r2SCAN predicts that Li2CdSiSeSTe2 [Cm] has a mean atomic volume of 26.1 Å³/atom.
LDA predicts that SrC2 [C2/m] has a mean atomic volume of 18.0 Å³/atom. In experiments on SrC2 (I4/mmm), the volume is 19.09 Å³/atom (diffraction).
PET-MAD-S 1.6 (machine-learned potential) predicts that ordered In0.75Al0.25Sb0.375As0.625 [R3m] (under 1 GPa) has a mean atomic volume of 28.8 Å³/atom.
r2SCAN gives La5In2Ge2 [Cmce] a mean atomic volume of 31.1 Å³/atom.